Q: What does r2SCAN meta-GGA give for ZrVP (P-62m)?
A: The ρ is 6.17 g/cm^3, the energy relative to the most stable decomposition products is 47 meV per atom, the crystal binding energy relative to isolated atoms is 5.75 eV per atom and the density of states at the Fermi energy is 0.29 per eV per atom.

Task: estimate the r2SCAN+rVV10 shifted to the HSE06 gap result for orthorhombic Er$_{2}$PbSe$_{4}$ (Pnma).
Answer: refractive index at 589 nm for light polarized along a 3.08, refractive index at 589 nm for light polarized along b 3.10 and refractive index at 589 nm for light polarized along c 3.10

Q: What does r2SCAN meta-GGA give for Ca4RhIr (C2/c)?
A: The plasma frequency is 2.58 eV, the rms band velocity at the Fermi level is 4.12 ×10⁵ m/s, the ρλ is 32.5 ×10⁻¹⁶ Ω m², the ω$_{p}$,min is 2.14 eV, the largest intraband plasma frequency is 3.02 eV and the ρ$_{0λ}$ along the best axis is 25.4 ×10⁻¹⁶ Ω m².

Task: estimate the r2SCAN meta-GGA result for SrZnOS (Cmc21).
Answer: mean Bader effective charge Q$_{B}$ of Sr 1.57 e, mean Bader effective charge Q$_{B}$ of Zn 1.10 e, mean Bader effective charge Q$_{B}$ of O -1.37 e and mean Bader effective charge Q$_{B}$ of S -1.29 e

Task: estimate the r2SCAN meta-GGA result for tetragonal Al$_{3}$GaEu (I4mm).
Answer: R(450 nm) 58 %, R(550 nm) 57 %, R(633 nm) 53 % and R(650 nm) 53 %

Q: What does r2SCAN meta-GGA give for HgSbO3 (P41212)?
A: The ρ is 8.67 g/cm^3, the energy relative to the most stable decomposition products is 8 meV per atom and the crystal binding energy relative to isolated atoms is 3.48 eV per atom.

Q: What does r2SCAN+SOC give for electrons in ZrOF2 (Pca21)?
A: The S (900 K, doping 1e+18 cm⁻³) is -856 μV K⁻¹, the S (900 K, doping 1e+19 cm⁻³) is -658 μV K⁻¹, the S (900 K, doping 1e+20 cm⁻³) is -460 μV K⁻¹ and the S (900 K, doping 1e+21 cm⁻³) is -261 μV K⁻¹.

Task: estimate the r2SCAN meta-GGA result for cubic BaF<sub>7</sub>Ta (#205) (at T = 300 K).
Answer: median free path ℓ of the phonons that carry heat 11 nm, median group velocity v$_{g}$ of the heat carriers 1.7 km s⁻¹ and median phonon lifetime (heat-carrying modes) 5.1 ps

Q: What does r2SCAN meta-GGA give for rhombohedral ordered Mg$_{0.25}$Zn$_{0.75}$S (R$\bar{3}$)?
A: The magnetization M is 0.00 μB/atom.

Task: estimate the TPSS result for orthorhombic-I zirconium dioxide (Pbca) (under biaxial strain of +1.6% in the (001) plane).
Answer: calculated min. direct gap 3.893 eV
When unstrained ZrO2 (monoclinic, P21/c) is measured, the smallest direct gap is 5.3 eV (electron energy loss spectroscopy).

Task: estimate the r2SCAN+rVV10 result for triclinic AuI$_{7}$ (P$\bar{1}$).
Answer: average Bader volume per Au atom 24.9 Å³ and average Bader volume per I atom 42.6 Å³

Q: What does HSE06 hybrid DFT give for trigonal TlSrLiCl$_{6}$ (P312)?
A: The calculated bandgap is 3.15 eV.

Task: estimate the optB88-vdW result for tetragonal TlV$_{2}$ (I4/mmm).
Answer: V/N 16.6 Å^3/atom

Q: What does r2SCAN+SOC give for p-type carriers in orthorhombic Al$_{4}$GeS$_{7}$ (Pmn2$_{1}$)?
A: The S (600 K, doping 1e+18 cm⁻³) is 766 μV K⁻¹, the S (600 K, doping 1e+19 cm⁻³) is 568 μV K⁻¹, the S (600 K, doping 1e+20 cm⁻³) is 369 μV K⁻¹ and the S (600 K, doping 1e+21 cm⁻³) is 167 μV K⁻¹.

Task: estimate the r2SCAN meta-GGA result for Ca2ScRh5Ge2 (P4/mbm).
Answer: DOS at the Fermi level 0.33 per eV per atom

Q: What does r2SCAN meta-GGA give for Cu2PS4 (I-42m)?
A: The interband contribution to ε$_{2}$ at 3 eV is 1.0 and the interband contribution to ε$_{2}$ at 5 eV is 6.6.

Task: estimate the HSE06 hybrid DFT result for C13H9CoNO5 (C2/c).
Answer: calculated minimum direct band gap 3.05 eV

Task: estimate the r2SCAN meta-GGA result for tetragonal MgCu$_{2}$SiTe$_{4}$ (I$\bar{4}$2m).
Answer: bulk modulus 52 GPa

Q: What does RPBE give for the (0001) surface plane of hexagonal Ti$_{4}$GeN$_{2}$ (P6$_{3}$/mmc) (slab: large)?
A: The RPBE adsorption energy of H is -1.167 eV.

Task: estimate the r2SCAN meta-GGA result for Sr4Au3In (Pmm2).
Answer: mean Bader effective charge Q$_{B}$ of Sr 1.33 e, mean Bader effective charge Q$_{B}$ of Au -1.42 e and mean Bader effective charge Q$_{B}$ of In -1.04 e

Task: estimate the r2SCAN meta-GGA result for orthorhombic CoZr$_{4}$N$_{2}$ (Cmcm).
Answer: ΔE$_{f}$ -1.25 eV per atom

Q: What does r2SCAN meta-GGA give for hexagonal Co$_{6}$HfAs$_{4}$ (P$\bar{6}$m2)?
A: The plasma frequency is 1.56 eV, the rms band velocity at the Fermi level is 1.85 ×10⁵ m/s, the ρλ is 43.2 ×10⁻¹⁶ Ω m², the ω$_{p}$,min is 1.12 eV, the largest intraband plasma frequency is 2.19 eV and the ρ$_{0λ}$ along the best axis is 23.5 ×10⁻¹⁶ Ω m².

Task: estimate the r2SCAN meta-GGA result for Zr3Fe8Sn (R3m).
Answer: log-log slope of magnetic moment versus volume 0.98 and bulk modulus −V(∂P/∂V) 143 GPa

Q: What does r2SCAN meta-GGA give for tetragonal Nb$_{5}$MgO$_{8}$ (P4/m)?
A: The ΔE$_{f}$ is -2.38 eV per atom.